{"formula": "mullite-type Bi₂Al₄O₉", "experimental value": "highest zone-centre phonon 922 cm⁻¹ (powder, FTIR absorption peak)", "xc": "DFT (r2SCAN)", "remark": "without LO-TO splitting", "top optical phonon [cm-1]": 927}
{"formula": "MgZn5Se6", "sg": "P3m1", "case": "on the lattice of MgZn5S6", "xc": "DFT (r2SCAN)", "remark": "without LO-TO splitting", "top optical phonon [cm-1]": 403}
{"formula": "ordered RbCl₀.₂₅Br₀.₇₅", "sg": "Pm3̄m, No. 221", "xc": "optB88-vdW", "remark": "without LO-TO splitting", "top optical phonon [cm-1]": 108}
{"formula": "BaGeTeO₆", "sg": "P312, No. 149", "xc": "DFT (r2SCAN)", "remark": "without LO-TO splitting", "top optical phonon [cm-1]": 718}